* MoNiP2 (P63/mmc), (10-14) facet, P-terminated, with P and Mo2Ni2 beneath: r²SCAN surface formation energy 1.6 J/m^2
* ZnGeN2 (P21/c), at 600 K: r²SCAN phonon thermal conductivity in the a direction inside one 100 nm grain 6.3 W/mK, phonon thermal conductivity in the b direction inside one 100 nm grain 7.6 W/mK, lattice thermal conductivity along the c axis within a single 100 nm grain 8.4 W/mK
* Ba2PdSe (R-3m): r²SCAN cell volume per atom 36 Å³/atom
* P-3m1 Ge2As2Te5(0001)/R-3 SbI3(0001) junction: r2SCAN+rVV10 with HSE06 band edges ΔE_v (Ge2As2Te5 relative to SbI3) 1.34 eV, ΔE_c (Ge2As2Te5 relative to SbI3) -0.398 eV
* cubic KY3F10: r²SCAN cell volume per atom 14 Å³/atom [observed: volume 13.77 Å³/atom (293 K, diffraction)]
* MnNi6Zn3 (P21/m): r²SCAN magnetisation μ_0M 0.58 T, spin polarization at the Fermi level -30 %
* C15H17ClN2O (P-1): r2SCAN+rVV10 shifted to the HSE06 gap refractive index at 589 nm for light polarized at 8° to a 1.59, real part of the refractive index at 589 nm with the electric field 25° off the b axis 2.03, n at 589 nm along the indicatrix axis 37° from the crystallographic c axis 2.59
* MoFe4Au (F-43m), (001) in-plane biaxial strain of -2%: r²SCAN (remark: doubtful) average DOS within approximately ±0.2 eV of the Fermi level 0.703 states/eV per atom, degree of spin polarisation around E_F -17.85 %, maximum spin magnetic moment on a single atom 2.470 μB, elastic strain energy 9.378 meV atom⁻¹, mean in-plane stress (negative in compression) -5.839 GPa
* Nb3Ru4Sn (R-3m): HSE03 calculated E_g 0.0 eV
* Ca2Ga2Se2S3 (P-3m1), T = 600 K: r2SCAN+rVV10 a-axis lattice thermal conductivity 6.3 W/mK, lattice thermal conductivity along the b axis 6.3 W/mK
* Mg2MnNbN4 (P2/m): r²SCAN Drude plasma frequency 2.73 eV, Fermi velocity v_F (rms) 3.94 ×10⁵ m/s, ρλ 26.7 ×10⁻¹⁶ Ω m², minimum plasma frequency 2.01 eV, maximum plasma energy ħω_p 3.17 eV, product of bulk resistivity and mean free path (ρ_0λ) along the optimal axis 20.8 ×10⁻¹⁶ Ω m²
* P4/nmm PrOBr(001) on Fm-3m NiO(100): r2SCAN+rVV10 with HSE06 band edges (remark: 4f levels left out) ΔE_v (PrOBr relative to NiO) -2.19 eV, ΔE_c (PrOBr relative to NiO) -1.44 eV
* PbLa3VO8 (Cmcm), n-type conduction: r2SCAN with spin–orbit coupling maximum S²σ/τ at 300 K 15 ×10¹⁰ W/(m K² s), maximum S²σ/τ at 600 K 18 ×10¹⁰ W/(m K² s), maximum S²σ/τ at 900 K 17 ×10¹⁰ W/(m K² s)
* Sr2Ru2Ga2C (C2/m): r²SCAN stiffness coefficient c44 40.1 GPa, stiffness coefficient c55 31.9 GPa, stiffness coefficient c66 38.8 GPa, stiffness coefficient c15 -7.8 GPa, stiffness coefficient c25 3.4 GPa, stiffness coefficient c35 -19.8 GPa
* Sc2TiGe (Cmcm): GGA-PBEsol (remark: doubtful: it relaxed to a cell whose proportions differ from the given one's by over 8%) cell volume per atom 18 Å³/atom
* CsCN5 (P21/c): r²SCAN centroid of the Cs-projected phonon DOS 56 1/cm, centroid of the C-projected phonon DOS 937 1/cm, centroid of the N-projected phonon DOS 687 1/cm
* Ca2Pt4CuGe3 (P-4m2): r²SCAN Pt 5d orbital occupancy per atom 9.1, centroid of the occupied Pt 5d PDOS (E_F = 0) -3.90 eV, Cu 3d orbital occupancy per atom 9.8, centroid of the occupied Cu 3d PDOS (E_F = 0) -2.69 eV, Ge 4s orbital occupancy per atom 1.5, centroid of the occupied Ge 4s PDOS (E_F = 0) -9.35 eV
* amorphous Zr0.67Ti0.33Ox: r2SCAN+rVV10 (remark: a learned potential made the glass) minimum thermal conductivity κ_min at 300 K from the Cahill model 1.1 W/mK, Cahill–Pohl κ_min(T → ∞) 1.3 W/mK, longitudinal speed of sound 6.10 km/s, transverse sound velocity v_t 3.20 km/s
* SrScSn (P4/nmm): r²SCAN lightness (L*) 72, a* coordinate in CIELAB color space -1, b* 3, CIELAB chroma 3
* amorphous Ta61Nb17Bi11Ge11 oxide: r2SCAN+rVV10 (remark: a learned potential made the glass) minimum thermal conductivity κ_min at 300 K from the Cahill model 0.74 W/mK, Cahill–Pohl κ_min(T → ∞) 0.79 W/mK, longitudinal speed of sound 3.98 km/s, transverse sound velocity v_t 2.25 km/s
* calcium silicon nitride (Pbca), C-for-N substitution, multiplicity 8, Wyckoff letter c, fractional position 0.15, 0.72, 0.04: HSE (0/+) level relative to the valence band maximum 1.06 eV, (0/+) level's depth below the conduction band minimum 3.69 eV, (-/0) level relative to the valence band maximum 1.71 eV, (-/0) level's depth below the conduction band minimum 3.03 eV
* R-3 Zn2SiO4(21-31) on R-3m Sb2Te3(0001): r2SCAN+rVV10 ideal work of separation (W_sep) 0.450 J/m^2, d_min (film–substrate) 2.65 Å, interface dipole potential step ΔV 1.13 eV
* LaIr2 in contact with CdS(000-1): r2SCAN with HSE06 band edges (remark: this method failed its lab check) Schottky barrier height for electrons 0.05 eV, Schottky barrier height for holes 2.12 eV
* NaSnAlF6 (P1): PET-MAD-S 1.6+D3(BJ) (machine-learned potential) (remark: doubtful: it relaxed to a cell whose proportions differ from the given one's by over 8%) cell volume per atom 13 Å³/atom